Computed values

Formula	Symmetry	Case	Method	Remark	Result	experiment
LiPr₂AgO₂Se₂	P4̄m2	-	r2SCAN	-	minimum praseodymium–oxygen bond distance d_min 2.37 angstrom; minimum silver–selenium bond distance d_min 2.67 angstrom; minimum lithium–selenium bond distance d_min 2.67 angstrom	-
BiTl₂FeO₆	P1	spins up-up-down	HISS	-	net spin moment 0.2 Bohr magnetons per atom	-
La7Sn	Fm-3m	119Sn Mössbauer spectrum	r2SCAN	-	chemical isomer shift of tin relative to SnO₂ or CaSnO₃ 1.81 mm/s; quadrupole splitting ΔEQ of Sn 0.00 mm/s	-
Ca3Cu2	Cmc21	-	r2SCAN+rVV10	-	ħω_p 3.47 eV; square root of the mean-square Fermi velocity 4.46 ×10⁵ m/s; product of resistivity and mean free path 19.7 ×10⁻¹⁶ Ω m²; min. plasma freq. 3.12 eV; maximum plasma energy ħω_p 3.66 eV; figure of merit ρλ along the optimal transport axis 17.5 ×10⁻¹⁶ Ω m²	-
Sr₉In₃O₂(0001)	P3̄m1	In-terminated, with 3 Sr beneath	r2SCAN	-	outward shift δz of outer In atoms with respect to mid-slab -0.21 angstrom	-
BaPoO3	P21/m	-	r2SCAN shifted to the HSE06 gap	-	refractive index at 589 nm for light polarized nearly perpendicular to the ab plane 2.04; RI at 589 nm (along b) 2.19; real part of the refractive index at 589 nm with the electric field 3° off the a axis 2.49	-
Hg₃H₂As₂O₈	C2/c	-	HSE06	-	electronic part of the relative permittivity (εel) 3.95; optical index n 1.99; refractive index anisotropy (Δn) 0.331; R (below Eg) 0.109; electronic polarizability αe 23.6 Å³ per formula unit	-
ordered BaZr₀.₅Ti₀.₅O₃	Fm3̄m	-	r2SCAN	-	Vzz(Ba) 0.00 ×10²¹ V/m²; Vzz(Zr) 0.00 ×10²¹ V/m²; Vzz(Ti) 0.00 ×10²¹ V/m²; Vzz(O) 0.99 ×10²¹ V/m²; ηQ(O) 0.00; magnitude of CQ(O) 0.612 MHz	-
CaLa2Ni9	R-3m	-	r2SCAN	-	La 5d orbital occupancy per atom 2.7; occupied La 5d band centre relative to EF -2.75 eV; La 4f orbital occupancy per atom 0.3; occupied La 4f band centre relative to EF -1.84 eV; Ni 3d orbital occupancy per atom 8.9; occupied Ni 3d band centre relative to EF -1.90 eV	-
NaAsS₂	P2₁/c	-	r2SCAN+rVV10	-	incompressibility 23 GPa	-
CdSiSb₂	I4̄2d	Al substituting for Si (Al_Si)	HSE06	-	E(0/-) - E_VBM 0.01 eV; E_CBM - E(0/-) 0.93 eV	-
Ba3SrTaNbO9	P3m1	-	HSE06	-	calculated band-gap energy 4.6 eV	-
β-Nb₂C(101̄0)	-	terminated by half a layer of Nb₂C, with Nb₂C beneath	r2SCAN	-	outward shift δz of outer Nb atoms with respect to mid-slab -0.21 angstrom; outward shift δz of outer C atoms with respect to mid-slab -0.11 angstrom	-
orthorhombic Cd₂SnO₄	-	conduction electrons	HSE06 with spin–orbit coupling	-	Seebeck coefficient at room temperature and a carrier concentration of 1e+18 cm⁻³ -291 μV/K; Seebeck coefficient at room temperature and a carrier concentration of 1e+19 cm⁻³ -118 μV/K; Seebeck coefficient at room temperature and a carrier concentration of 1e+20 cm⁻³ -30 μV/K	-
Cu2Ga2SeS3	C2	-	HSEsol	-	hole eff. mass (directional harmonic avg.) 0.408 m_e; Hill-averaged shear modulus GH 37.73 GPa; Hill-averaged Young's modulus 98.51 GPa; ω_max(Γ) of the simulation cell 366.5 cm-1; alloy formation enthalpy from the I4̄2d parent compounds CuGaSe₂ and CuGaS₂ 5.084 meV per atom; Poisson's ratio from the Hill-averaged bulk and shear moduli 0.305	-
Y5AuIn4	P4/mmm	-	r2SCAN	-	density of states at the Fermi energy including spin-orbit interaction 0.60 per eV per atom	-
W₃Mo₈	C2/m	-	r2SCAN	-	mean W Bader volume 16.8 Å3; mean Mo Bader volume 15.3 Å3	-
YRu₆As₄	P6̄m2	-	r2SCAN	-	G-modulus 102 GPa; Young modulus 264 GPa; Poisson's ratio 0.30; mass per unit volume 9.81 g/cm³; B 217 GPa; universal anisotropy 0.06	-
ZnAl₂B₂₈	P1	-	r2SCAN	-	shortest B–B distance 1.72 angstrom; minimum aluminum–boron bond distance d_min 2.05 angstrom; minimum zinc–boron bond distance d_min 2.17 angstrom	-
LaFeSn₂	P1̄	-	r2SCAN	-	incompressibility 67 GPa	-
δ-GaSe	P63mc	+2% uniaxial strain along [1-100], other dimensions held	r2SCAN0	-	calculated minimum direct energy gap 2.505 eV	GaSe (P63mc): band gap 2.3 eV (film, 3 layers, 77 K, scanning tunnelling spectroscopy)
ordered Rb₀.₅K₀.₅C(010)	Pnma	14.3 Å film	r2SCAN+D3(BJ)-ATM	-	calculated minimum direct energy gap 3.258 eV	-
Ba3Mg4Sn4	Immm	-	r2SCAN	-	Re(ε) at 633 nm 18; Im(ε) at 633 nm 25	-
PrAg₂Ge₂	I4/mmm	-	r2SCAN	-	volume-normalised absorption cross-section of a small spherical particle in water over 400–700 nm 17 μm²/μm³; volume-normalised absorption cross-section of a small spherical particle in water over 700–1350 nm 6.4 μm²/μm³	-
Bi₃SbS₆	P2₁/m	-	r2SCAN+rVV10 and r2SCAN	-	mean polar LO phonon energy 25 meV	-
BaMg₂Ge₂	P4/nmm	-	r2SCAN	-	minimum magnesium–germanium bond distance d_min 2.69 angstrom; minimum barium–magnesium bond distance d_min 3.56 angstrom	-
Ag2Ga2Se3S	C2	at 300 K	r2SCAN	-	median mean free path of heat carriers 4.7 nm; median velocity of the phonons responsible for heat conduction 1.4 km s⁻¹; thermal-conductivity-weighted median phonon lifetime 3.7 ps	-
SnHg2Zn3Se6	C2	-	PBEsol	-	average Se-site bond length (6 nearest neighbors) 2.766 angstrom	-
Sr₂InRh₃O₈	R3m	at 600 K	r2SCAN	-	cubic force at classical thermal amplitudes (% of harmonic) 21; % of heat-carrying phonon scattering from 4ph processes 8; wave-like tunneling share of κL in percent 32	-
ordered Ba₀.₅Sr₀.₅As	P6̄2m	at 300 K	r2SCAN+rVV10	-	cubic force at classical thermal amplitudes (% of harmonic) 22; % of heat-carrying phonon scattering from 4ph processes 7; wave-like tunneling share of κL in percent 8	-
GeV₂O₆	P1̄	-	r2SCAN+U	-	mean Ge on-site force constant 390 N/m; mean V on-site force constant 364 N/m; mean O on-site force constant 248 N/m	-
Fm-3m Al(111) on Fm-3m Na2S(111)	-	-	r2SCAN+rVV10 with HSE06 band edges	this method failed a lab check: a barrier's change between two metals on one substrate	φBn 0.761 eV; φBp 2.83 eV	-